Computed values

Calculations on the bismuth iron gallium oxide Bi2FeGaO6 (No. 1) with derived from the RPA on the spins' coupling (on r2SCAN+U's orbitals) yield an energy gain of the best antiparallel spin arrangement over parallel alignment in the random phase approximation of 70 meV per magnetic atom.
With HSE, we obtain for ZrRb2Si2O7 (No. 11) a calculated smallest direct gap of 6.28 eV and a calculated E_g^SOC of 6.27 eV.
Calculations on Li4CdO3 (R-3m) with r²SCAN yield an energy above hull (E_hull) of 1 meV per atom, a cohesive energy E_c of 3.79 eV per atom and a volumetric mass density of 4.20 g/cm³.
Calculations on Ni2Rh4Sc2BC (No. 123) (superlattice period 1 + 1) with SevenNet-0 (machine-learned potential) yield a compression modulus of 184 GPa.
With r2SCAN+rVV10, we obtain for C10H10O12Zn2 (P21/c) a ΔE_f of -0.9 eV per atom.
With r²SCAN, we obtain for the rhodium iridium zinc boride RhIr3ZnB3 (No. 47) a σ_abs/V for a small spherical nanoparticle in water at λ = 400–700 nm of 13 μm²/μm³ and a σ_abs/V for a small spherical nanoparticle in water at λ = 700–1350 nm of 7.5 μm²/μm³.
With r²SCAN, we obtain for Y3Au2Cu3 (P-62m) a V/N of 20 Å³/atom.
With r2SCAN+rVV10, we obtain for GaSCl (Pmn21) an energy above hull (E_hull) of 0.0 meV per atom, a cohesive energy E_c of 3.57 eV per atom and a volumetric mass density of 3.24 g/cm³.
With HSE, we obtain for GaAsSiO (No. 129) (keeping the CrAsSiO lattice) (remark: doubtful) a N(E) within ~0.2 eV of E_F of 0.274 states/eV per atom.
Calculations on V5FeSi2 (P-4m2) with r²SCAN yield an unscreened plasma frequency of 2.49 eV, an rms band velocity at the Fermi level of 2.39 ×10⁵ m/s, an electrical resistivity times electron MFP of 20.5 ×10⁻¹⁶ Ω m², a smallest principal plasma frequency of 2.01 eV, a maximum plasma frequency of 2.70 eV and a figure of merit ρλ along the optimal transport axis of 17.9 ×10⁻¹⁶ Ω m².
Calculations on a neutral Ni-on-Sb antisite (5-fold site) in Ni3Sn2Sb2 (P1) (35-atom cell, from the pure elements) with GGA-PBEsol yield an energy of formation of 1.0 eV.
Calculations on LaIn2Ga intermetallic (No. 123) with r²SCAN yield a mean Bader charge on lanthanum atoms of 1.23 e, a mean Bader charge on indium atoms of -0.34 e and a mean Bader charge on gallium atoms of -0.56 e.
Calculations on the F_i defect in ferroelectric lithium tantalate with r2SCAN with HSE06 band edges yield a charge-state transition level (+3/+2) referenced to the VBM of 1.31 eV, a charge-state transition level (+3/+2) under the CBM of 4.07 eV, a charge-state transition level (+2/+1) referenced to the VBM of 1.41 eV, a charge-state transition level (+2/+1) under the CBM of 3.98 eV, a charge-state transition level (+1/-1) referenced to the VBM of 2.33 eV and a charge-state transition level (+1/-1) under the CBM of 3.05 eV.
With r²SCAN, we obtain for La2Pd2Pb intermetallic (No. 127) a stiffness matrix element C11 of 110 GPa, a stiffness matrix element C12 of 56.0 GPa, a stiffness matrix element C13 of 61.2 GPa, a stiffness matrix element C33 of 108 GPa, a stiffness matrix element C44 of 31.3 GPa and a stiffness matrix element C66 of 31.9 GPa.
With HSE06+SOC, we obtain for holes in Sr2IrNbO6 (C2/m) a maximum PF/τ at room temperature of 20 ×10¹⁰ W/(m K² s), a maximum PF/τ at 600 K of 35 ×10¹⁰ W/(m K² s) and a maximum PF/τ at 900 K of 42 ×10¹⁰ W/(m K² s).
With r2SCAN+U, we obtain for the potassium plutonium niobium oxide K3PuNb2O9 (No. 164) a net spin moment of 0.0 μ_B/atom.
With r²SCAN, we obtain for the calcium nickel arsenide Ca5Ni2As (No. 140) an Im ε_inter at ħω = 3 eV of 9.8 and an Im ε_inter at ħω = 5 eV of 3.8.
With evGW0 from r2SCAN, we obtain for zinc-blende GeSi (No. 216) a minimum direct band gap (evGW0) of 2.68 eV.
With HSE06+SOC, we obtain for holes in BaMgGe (P4/nmm) a 300 K Seebeck coefficient when doped to 1e+18 carriers per cubic centimeter of 14 μV/K, a 300 K Seebeck coefficient when doped to 1e+19 carriers per cubic centimeter of 14 μV/K, a 300 K Seebeck coefficient when doped to 1e+20 carriers per cubic centimeter of 16 μV/K and a 300 K Seebeck coefficient when doped to 1e+21 carriers per cubic centimeter of 21 μV/K.
Calculations on NiAsSe (No. 29) with r²SCAN yield a Ni 3d PDOS at E_F (states/eV/Ni atom) of 0.77, an As 4s PDOS at E_F (states/eV/As atom) of 0.087, an As 4p PDOS at E_F (states/eV/As atom) of 0.32 and a Se 4p PDOS at E_F (states/eV/Se atom) of 0.36.
With LDA, we obtain for PbSnO3 (I4/mcm) a calculated min. direct gap of 2.031 eV. Measurements on PbSnO3 (Fd-3m) find a band gap of 2.8 eV (powder, UV-vis diffuse reflectance).
With r2SCAN+rVV10, we obtain for the lithium tantalum sulfide Li3TaS4 (No. 215) an energy above hull (E_hull) of 101 meV per atom, a cohesive energy E_c of 4.48 eV per atom, a volumetric mass density of 2.54 g/cm³ and a DFT+SOC formation energy of -1.290 eV per atom.
Calculations on amorphous Hf0.9Nb0.1Ox with r2SCAN+rVV10 (remark: a learned potential made the glass) yield an electronic dielectric constant of 4.59 and an ε_s of 22.6.
Calculations on the hafnium titanium aluminum nitride Hf4Ti2Al3N3 (No. 15) with r²SCAN yield a ρλ product along the least favorable axis of 25.7 ×10⁻¹⁶ Ω m².